Simulation summary

With r²SCAN, we obtain for TiMnPt14 (P4/mmm) a Ti 3d PDOS at E_F (states/eV/Ti atom) of 0.57, a Mn 3d PDOS at E_F (states/eV/Mn atom) of 0.29 and a Pt 5d PDOS at E_F (states/eV/Pt atom) of 1.11.

With r2SCAN+U, we obtain for SrPu(PO4)2 (C2/m) a net magnetization of 0.27 T.

Calculations on sodium bifluoride (R-3m) (for T = 300 K) with r²SCAN yield a wavenumber below which vibrational modes carry 90% of the heat current of 156 cm^-1.

With DD-RSH-CAM, we obtain for the V_S defect in ordered AgTe0.5S1.5 (Cc) (on the 4a site, fractional coordinates 0.26, 0.46, 0.68) (remark: further charges may be stable) a charge-state transition level (2+/0) referenced to the VBM of 0.66 eV and a charge-state transition level (2+/0) under the CBM of 1.92 eV.

With r²SCAN, we obtain for Y3Mg2Zn2 (C2/m) a mean Bader basin volume V_Bader of Y of 21.0 Å3, a mean Bader basin volume V_Bader of Mg of 19.4 Å3 and a mean Bader basin volume V_Bader of Zn of 33.1 Å3.

Calculations on In2RhS4 (Imma) with r²SCAN yield an optical dielectric constant (real part, 633 nm) of 6.8 and an ε_2 at 633 nm of 3.4.

Calculations on InHfIrO6 (P4_2nm) with r2SCAN shifted to the HSE06 gap yield a calculated optical absorption onset relative to E_g of 0.06 eV, an E_onset (direct absorption, α = 10/μm) of 2.24 eV, a linear absorption coefficient (direct transitions, 589 nm) of 4.2 per μm and a η_max of an ideal 0.5 μm thick solar cell (direct transitions only) of 24.8 %.

Calculations on Mn3IrGe (P2_13) with r²SCAN yield a mean Bader basin volume V_Bader of Mn of 12.6 Å3, a mean Bader basin volume V_Bader of Ir of 20.8 Å3 and a mean Bader basin volume V_Bader of Ge of 14.6 Å3.

With r²SCAN, we obtain for calcium ruthenium trioxide (P6_322) a volume scaling exponent of the magnetic moment of 0.08 and a modulus of hydrostatic compression of 112 GPa.

Calculations on the As_Si defect in HP3-silicon disulfide with r2SCAN with HSE06 band edges yield an unpaired-electron count n_unp at a net charge of +1 of 0.00, an unpaired-electron count n_unp at a net charge of 0 of 1 and an unpaired-electron count n_unp at a net charge of -1 of 0.00.

With r²SCAN, we obtain for CuIn4AlSe8 (P-42m) a lowest zone-center optical phonon frequency (negative if imaginary) of 42.85 cm^-1, a mean phonon thermal conductivity κ_ph at a temperature of 300 K of 3.439 W/m-K, a lattice contribution to the thermal conductivity normal to the c axis at 300 K of 3.620 W/m-K, a lattice thermal conductivity in the c direction at 300 K of 3.076 W/m-K and an average lattice thermal conductivity of the isotopically pure crystal at 300 K of 3.472 W/m-K.

Calculations on BaMgSn2Te4 (P2/m) with GGA-PBEsol yield a Hill-averaged shear modulus G_H of 20.23 GPa, a Young's modulus (Voigt–Reuss–Hill average) of 52.19 GPa, a Poisson's ratio (Voigt–Reuss–Hill average) of 0.290, a speed of sound (longitudinal, polycrystalline) of 3.450 km s⁻¹, a S-wave velocity of the polycrystalline material of 1.876 km s⁻¹ and a Debye temperature from elastic wave velocities of 194.6 K.

Calculations on Rb2Sb2OF10 (P2_1/c) with r²SCAN yield a closest Sb–F contact distance of 1.89 angstrom, a closest Sb–O contact distance of 1.92 angstrom and a closest Rb–F contact distance of 2.84 angstrom.

Calculations on Y5AsS4 (Immm) with HSE yield a calculated bandgap energy of 0.00 eV.

Calculations on La2Pt4GaAs3 (P-4m2) with r²SCAN yield a closest Pt–As contact distance of 2.48 angstrom, a closest Pt–Ga contact distance of 2.53 angstrom and a closest La–As contact distance of 3.31 angstrom.

With r2SCAN+U, we obtain for Fe2(O2)F5 (Imma) a V_zz(O) of 17.5 ×10²¹ V/m², an EFG asymmetry parameter η at the O site of 0.31, a magnitude of C_Q(O) of 10.8 MHz and a highest pure quadrupole resonance frequency of oxygen of 3.19 MHz.

Calculations on LaCoRu2B2 (Cmmm) with r²SCAN yield a net magnetic moment μ of 0.00 μ_B/atom.

With GGA-PBEsol, we obtain for Sn substituting for Bi in Gd6FeBi2 (P-62m) (1 in 6) (remark: doubtful) a substitution energy E_sub of 0.16 eV.

Calculations on IrNiSi (P4/nmm) (under 1.5 GPa) with r²SCAN yield a V/N of 12.2 Å3/atom.

With r²SCAN, we obtain for HfCoRh4Zn2 (P4/mmm) a 5d orbital population per Hf atom (occupied states) of 3.0, an occupied Hf 5d band center relative to the Fermi level of -3.19 eV, a 3d orbital population per Co atom (occupied states) of 7.4, an occupied Co 3d band center relative to the Fermi level of -3.50 eV, a 4d orbital population per Rh atom (occupied states) of 8.5 and an occupied Rh 4d band center relative to the Fermi level of -2.60 eV.

With GGA-PBEsol, we obtain for Sr3CaN2F2 (R-3m) (remark: doubtful) a harmonic mean of the directional hole effective masses of 2.054 m_0.

With r²SCAN, we obtain for Ag2HfS3 (C2/m) a hull distance of 58 meV atom⁻¹, an E_coh of 4.40 eV per atom, a density ρ of 6.81 g cm⁻³ and an E_form (SOC) of -0.902 eV per atom.

With GGA-PBEsol, we obtain for MgCaSe2 (R3m) a lowest zone-center optical phonon frequency (negative if imaginary) of 35.62 cm^-1, an average electronic part of the relative permittivity of 4.452, a mean phonon thermal conductivity κ_ph at a temperature of 300 K of 3.741 W/m-K, a lattice contribution to the thermal conductivity normal to the c axis at 300 K of 4.367 W/m-K, an average lattice thermal conductivity of the isotopically pure crystal at 300 K of 3.823 W/m-K and a zero-frequency electronic refractive index (directional average) of 2.110.

With r2SCAN+U, we obtain for FeHfF6 (P-1) a Néel transition temperature of 2.2 K, a T_ord (mean field) of 2.8 K, a Weiss temperature θ_W of -3.3 K, a magnon energy bandwidth of 0.40 meV and a largest spin-wave velocity of 0.28 km s⁻¹.

With r2SCAN with HSE06 band edges, we obtain for the F_O defect in ordered Hf0.75Zr0.25O2 (P-1) (2i site at (0.43, 0.35, 0.83), under the growth conditions most favorable for the defect) (remark: further charges may be stable) a formation energy (charge +1, Fermi level at VBM) of -4.21 eV.

Calculations on Fr2CuAsS4 (P-1) with r2SCAN+rVV10 yield an occupied S 3p band centre relative to the VBM of -2.75 eV.

With r2SCAN+rVV10, we obtain for VRh3(100) on titanium nitride (100) a work per unit area to separate the interface into two free surfaces of 3.04 J m-2, a d_min (film–substrate) of 2.04 angstrom and a contact potential difference (CPD) of 2.20 eV.

With r2SCAN+SOC, we obtain for Cu2CdGeTe3S (Cm) a hole-band spin splitting of 63 meV, a coefficient α of the SOC-induced valence-band spin splitting of 1.5 eV Å, a CB spin splitting of 28 meV and a conduction band spin splitting parameter α_c of 0.91 eV Å.

With GGA-PBEsol, we obtain for trigonal BaSi2 (P-3m1) (-1.6% uniaxial strain along [11-20]) a V/N of 24.3 Å3/atom. In the lab, unstrained BaSi2 (P-3m1) shows a volume of 25.20 Å³/atom (diffraction).

With r²SCAN, we obtain for Ca3Mg4Ge4 (Immm) a ρλ product along the least favorable axis of 311 ×10⁻¹⁶ Ω m².

With r2SCAN+rVV10, we obtain for AgBPbO4 (I-4) (constrained to the AgBGeO4 lattice) a calculated bandgap energy of 0.00 eV.

With DD-r2SCANH, we obtain for tetragonal zircon BiVO4 (I41/amd) (+1.6% biaxial strain in the (100) plane) a calculated minimum direct band gap of 4.327 eV.